Calculated properties

## FeZn (P4/mmm)
r2SCAN results
calculated energy band gap: 0.00 eV

## KZr2AsN2 (P-3m1, trigonal)
HSE06 results
calculated energy band gap: 0.00 eV

## LaLuBi2 (P4/mmm, tetragonal)
HSE06 results
calculated energy band gap: 0.00 eV

## NH4NiWSe4 (P1, triclinic)
HSE06 results
calculated energy band gap: 1.68 eV

## MnN2F4 (C2/m, monoclinic)
HSE06 results
calculated energy band gap: 3.12 eV

## Y7ScO12 (C2/c, monoclinic)
HSE06 results
calculated energy band gap: 5.54 eV

## RhSn2 (Fm-3m, cubic)
HSE12s results
calculated energy band gap: 0.00 eV
measured: RhSn2 (C16, I4/mcm): band gap = 0 eV (a metal, no gap)

## V3W2Cr4 (P-3m1, trigonal)
r2SCAN results
calculated energy band gap: 0.00 eV

## CsYRuH6 (F-43m, cubic)
PBEsol results
calculated energy band gap: 1.75 eV

## K2PdPtBr6 (Fm-3m, cubic)
r²SCAN+rVV10 results
calculated energy band gap: 0.00 eV

## TlHgCl3 (Pnma, orthorhombic)
HISS results
calculated energy band gap: 4.08 eV
measured: band gap = 2.74 eV (single crystal, 292 K, optical absorption edge)

## 4H-aluminum nitride
HSE06 results
calculated energy band gap: 5.31 eV
measured: AlN (4H, P63mc): band gap = 5.9 eV (film, 298 K, approximate value, epitaxial layer on 4H-SiC, reflectance spectra)

## CsRbHgTe (P4/nmm, tetragonal)
GW (G₀W₀@r²SCAN) results
calculated energy band gap: 2.99 eV

## Cd4SiTe6 (Cc, monoclinic)
HSE06 results
calculated energy band gap: 1.11 eV

## SrHN (Cmcm), (100) surface, 12.9 Å film
SCAN results
calculated energy band gap: 1.14 eV

## CaLa2SnO6 (R3, rhombohedral)
HSE06 results
calculated energy band gap: 5.54 eV

## Sc4In2CN (P-3m1, trigonal)
r2SCAN results
calculated energy band gap: 0.00 eV

## Ti2V2Al (C2/m, monoclinic)
r2SCAN results
calculated energy band gap: 0.00 eV

## Hf2O(PO4)2 (Cmce)
GW (G₀W₀@r²SCAN) results
calculated energy band gap: 7.87 eV

## Mg7Ga8SnSe12S8 (P-1)
HSE06+D3 results
calculated energy band gap: 0.76 eV

## monoclinic Ba2BiTaO6, +0.75% [001] uniaxial strain
r2SCAN results
calculated energy band gap: 2.79 eV
measured: Ba2BiTaO6 (R-3): band gap = 3.2 eV (film, 40 nm, optical absorption)

## TlAgScBr6 (C2, monoclinic)
r²SCAN+rVV10 results
calculated energy band gap: 0.22 eV

## RbMn2Br6 (C2/m, monoclinic)
HSE06 results
calculated energy band gap: 0.71 eV

## In3AlNAs3 (P3m1, trigonal), (0001)-plane biaxial strain: +2.4%, cell clamped out of plane
AM05 results
calculated energy band gap: 0.00 eV

## SrAl2SiO3N2 (P212121)
HSE06 results
calculated energy band gap: 5.29 eV

## Mg2HfO4 (I4/mmm, tetragonal)
HSE06 results
calculated energy band gap: 5.36 eV

## CaMn2O4 (P21/m)
r²SCAN+U results
calculated energy band gap: 1.84 eV

## InGaAl2P4 (Amm2, orthorhombic)
HSEsol results
calculated energy band gap: 2.05 eV

## simple cubic tin, nonmagnetic calculation
r²SCAN+rVV10 results
calculated energy band gap: 0.00 eV
measured: Sn (Fd-3m): band gap = 0 eV (at an unstated temperature)

## Ag3In3Ga8 (Immm, orthorhombic)
r2SCAN results
calculated energy band gap: 0.00 eV

## B2 VRu (Pm-3m, cubic), +2.4% [111] uniaxial strain
HSE06 results
calculated energy band gap: 0.00 eV
measured: unstrained VRu (CsCl type, Pm-3m): band gap = 0 eV (a metal, no gap)

## Sr3MgSe4 (P4/mmm, tetragonal)
G0W0 with spin-orbit coupling results
calculated energy band gap: 3.46 eV